{"formula": "Ag3Sc2InSe6 (silver scandium indium selenide)", "sg": "No. 12", "xc": "optB88-vdW", "volume [Å³ per atom]": 27.7}
{"formula": "LaSeCl", "sg": "No. 62", "xc": "r2SCAN+rVV10", "volume [Å³ per atom]": 25.1}
{"formula": "Sc2NiPtBi2 intermetallic", "sg": "No. 6", "xc": "DFT (r2SCAN)", "volume [Å³ per atom]": 21.4}
{"formula": "Cs3CuGe4 (cesium copper germanide)", "sg": "No. 59", "xc": "MACE-MPA-0 (machine-learned potential)", "volume [Å³ per atom]": 36.5}
{"formula": "GaAl2N3 (gallium aluminum nitride)", "sg": "No. 58", "xc": "DFT (r2SCAN)", "volume [Å³ per atom]": 10.9}
{"formula": "La2TaNbN5 (lanthanum tantalum niobium nitride)", "sg": "No. 36", "xc": "DFT (r2SCAN)", "volume [Å³ per atom]": 14.0}
{"formula": "In4GaP4Sb", "sg": "No. 160", "xc": "DFT (r2SCAN)", "volume [Å³ per atom]": 26.4}
{"formula": "Cs2Rb6KF (cesium rubidium potassium fluoride)", "sg": "No. 1", "xc": "DFT (r2SCAN)", "volume [Å³ per atom]": 82.4}
{"formula": "Rb2SnTeSe2", "sg": "C2/m", "xc": "HSE06+D3", "volume [Å³ per atom]": 36.2}
{"formula": "η-AuSn4", "sg": "No. 68", "case": "+0.8% uniaxial strain along [001]", "xc": "hybrid DFT (HSE06)", "volume [Å³ per atom]": 25.5, "measured": "unstrained AuSn4 (Aea2): volume 24.84 Å³/atom (diffraction)"}
{"formula": "RaPbSi2O6", "sg": "Cmcm", "xc": "DFT (r2SCAN)", "volume [Å³ per atom]": 16.2}
{"formula": "Cu2MoO4", "sg": "P-1", "xc": "DFT (r2SCAN)", "volume [Å³ per atom]": 12.4}
{"formula": "Pd(SO4)2·2H2O", "sg": "P21/c", "xc": "r2SCAN+rVV10", "volume [Å³ per atom]": 9.8}
{"formula": "BaCaCrF7 (barium calcium chromium fluoride)", "sg": "No. 13", "xc": "r2SCAN+U", "volume [Å³ per atom]": 14.0}
{"formula": "Y2Ru", "sg": "I4/mcm", "xc": "DFT (r2SCAN)", "volume [Å³ per atom]": 24.4}
{"formula": "K2AgCuF6", "sg": "Fm-3m", "xc": "r2SCAN+U", "volume [Å³ per atom]": 14.6}
{"formula": "Nb4AlB (niobium aluminum boride)", "sg": "No. 124", "xc": "DFT (r2SCAN)", "volume [Å³ per atom]": 15.6}
{"formula": "Y3Co4Si4", "sg": "Immm", "xc": "DFT (r2SCAN)", "volume [Å³ per atom]": 16.3}
{"formula": "Li3MgHg2 intermetallic", "sg": "No. 164", "xc": "DFT (r2SCAN)", "volume [Å³ per atom]": 18.2}
{"formula": "WAs (tungsten arsenide)", "sg": "No. 62", "xc": "rev-vdW-DF2", "volume [Å³ per atom]": 16.5}
{"formula": "SbAsI6", "sg": "No. 146", "xc": "r2SCAN+rVV10", "volume [Å³ per atom]": 39.2}
{"formula": "SrLa2Te3", "sg": "P-3m1", "xc": "r2SCAN+rVV10", "volume [Å³ per atom]": 34.7}
{"formula": "MgCdZn2Te4", "sg": "I-4m2", "xc": "DFT (r2SCAN)", "volume [Å³ per atom]": 25.6}
{"formula": "Pt3Al", "sg": "Pm-3m", "case": "-1.6% biaxial strain in the (110) plane", "xc": "vdW-DF3-opt2", "volume [Å³ per atom]": 14.6}